| Formula | Space group | Method | Result | measured |
|---|---|---|---|---|
| Cd5ZnO6 | C2/m | DFT (r2SCAN) | CBM effective mass 0.16 mₑ | Cd5ZnO6 (alloy, Fm-3m): electron mass 0.17 m_e (film, 100 nm, ARPES) |
| Sn2Pb3Se2Te3 | R3m | DFT-PBEsol | volume per atom 30.4 Å3/atom | - |